Calculated properties

- ZrCrRuAl (space group F-43m): HSE06 hybrid DFT theoretical direct band gap 0.67 eV
- wurtzite-derived Zn2PN3, on the r2SCAN structure: r²SCANh theoretical direct band gap 4.71 eV
- LiSrTa2O6(OH) (space group Ama2): HSE06 hybrid DFT theoretical direct band gap 3.88 eV, theoretical E_g^SOC 3.87 eV, theoretical direct gap E_g,dir with spin-orbit coupling included 3.87 eV
- CaZn2Cl6 (space group C2/m): HSE06 hybrid DFT theoretical direct band gap 5.65 eV, theoretical E_g^SOC 5.58 eV
- AlGe8Sb (space group R3m): HSE06 hybrid DFT theoretical direct band gap 0.31 eV
- MnBPO4(OH)2 (space group P3121): HSE06 hybrid DFT theoretical direct band gap 6.02 eV
- CsLaMgTe2S (space group Cmc21): HSE06 hybrid DFT theoretical direct band gap 2.93 eV, density 4.14 g/cm3, energy relative to competing phases 48 meV per atom
- AgAuPa2N4 (space group R-3m): HSE06 hybrid DFT theoretical direct band gap 2.75 eV, density 10.08 g/cm3
- cubic BAs (space group F-43m): HSE06 hybrid DFT theoretical direct band gap 4.11 eV, theoretical E_g^SOC 1.76 eV [experimental value: smallest direct gap = 4.12 eV (zinc blende, 300 K, spectroscopic ellipsometry), band gap = 1.82 eV (zincblende)]
- Nb3O7F (space group Pnma): HSE06 hybrid DFT theoretical direct band gap 3.90 eV, theoretical E_g^SOC 3.81 eV [experimental value: Nb3O7F (Cmmm): band gap = 3.39 eV (powder, UV-Vis diffuse reflectance)]
- SrCa2ZnSe4 (space group Cmcm): HSE06 hybrid DFT theoretical direct band gap 2.89 eV, theoretical E_g^SOC 2.65 eV
- HfZr3O8 (space group P1): GW (G₀W₀@r²SCAN) theoretical direct band gap 6.11 eV, Z_VBM 0.77, quasiparticle weight at the conduction band minimum 0.81, theoretical E_g^SOC 5.87 eV, theoretical direct gap E_g,dir with spin-orbit coupling included 6.11 eV
- GeTe3O8 (space group Ia-3): HSE06 hybrid DFT theoretical direct band gap 4.76 eV
- Mg2V2O7 (space group P-3): HSE06 hybrid DFT theoretical direct band gap 3.55 eV
- LiAgZr2N2S2 (space group Pm): HSE06 hybrid DFT theoretical direct band gap 2.70 eV, theoretical E_g^SOC 2.09 eV
- Cs2AgBiCl6 double perovskite (space group Fm-3m), on the r2SCAN+rVV10 structure: TASK theoretical direct band gap 3.82 eV
- La2MoO6 (space group I-42m): GW (G₀W₀@r²SCAN) theoretical direct band gap 6.05 eV, Z_VBM 0.76, quasiparticle weight at the conduction band minimum 0.79, theoretical E_g^SOC 5.81 eV, theoretical direct gap E_g,dir with spin-orbit coupling included 6.05 eV [experimental value: band gap = 3.65 eV (powder, absorption edge from reflection spectrum)]
- Hf2N2S (space group Immm): HSE06 hybrid DFT theoretical direct band gap 3.20 eV, theoretical E_g^SOC 3.20 eV, theoretical direct gap E_g,dir with spin-orbit coupling included 3.20 eV
- CsNp(AsO4)2 (space group P-3): r2SCAN meta-GGA theoretical direct band gap 1.21 eV
- Cm3NbO7 (space group Cmcm): HSE06 hybrid DFT theoretical direct band gap 3.73 eV, theoretical E_g^SOC 3.22 eV
- CuZrF6 (space group C2/m): r2SCAN meta-GGA theoretical direct band gap 1.21 eV
- Li7NbO6 (space group R3): HSE06 hybrid DFT theoretical direct band gap 5.62 eV
- BaInTaO5 (space group C2/c): r2SCAN meta-GGA theoretical direct band gap 3.23 eV, theoretical E_g^SOC 3.23 eV
- YZrCoNiSb2 (space group R3m): HSE06 hybrid DFT theoretical direct band gap 1.51 eV